First-principles data

DFT-r2SCAN gives B2 RhY in Pm-3m, no. 221 a ΔHf of -0.87 eV/atom. Experiment gives RhY (Pm-3m) a formation enthalpy of -152 kJ/mol, or -0.789 eV/atom.
DFT-r2SCAN gives K3WO3F3 in R3 a ΔHf of -2.76 eV/atom.
OFR2 gives Mg₆S₂SeTe₃ in P3m1, no. 156 (remark: doubtful: it includes the strain energy of another functional's geometry) a ΔHf of -1.13 eV/atom.
DFT-r2SCAN gives Ag₃YF₆ in R-3c, no. 167 a ΔHf of -2.38 eV/atom.
r2SCAN+rVV10 gives Pb₂Rb₃Br₅Cl₂ in I4/mmm, no. 139 a ΔHf of -1.56 eV/atom.
r2SCANh predicts that Li(H2SeO3)(HSeO3) in Pc has a ΔHf of -1.09 eV/atom. In the lab, Li(H2SeO3)(HSeO3) (Pc) shows a formation enthalpy of -1.1847 eV/atom (single crystal, 298.15 K, solution calorimetry).
r2SCAN+U gives Pu₃PdK₄O₁₂ in Im-3m, no. 229 a ΔHf of -2.29 eV/atom.
DFT-r2SCAN gives HoRbO₂ in R-3m, no. 166 a ΔHf of -3.00 eV/atom.
r2SCAN+rVV10 predicts that Tl₂Te₃ in Cc, no. 9 has a ΔHf of -0.18 eV/atom. When Tl2Te3 (C2/c) is measured, the formation enthalpy is -90.2 kJ/mol (at 298 K, by electromotive force measurements).
DFT-r2SCAN predicts that V₂La in P6/mmm, no. 191 (remark: not the ground state; doubtful) has a ΔHf of 0.82 eV/atom.
r2SCAN+rVV10 predicts that Rb2AgSb in Cmcm has a ΔHf of -0.47 eV/atom.
DFT-r2SCAN gives Ni₂TiZr₂ in Immm, no. 71 a ΔHf of -0.31 eV/atom.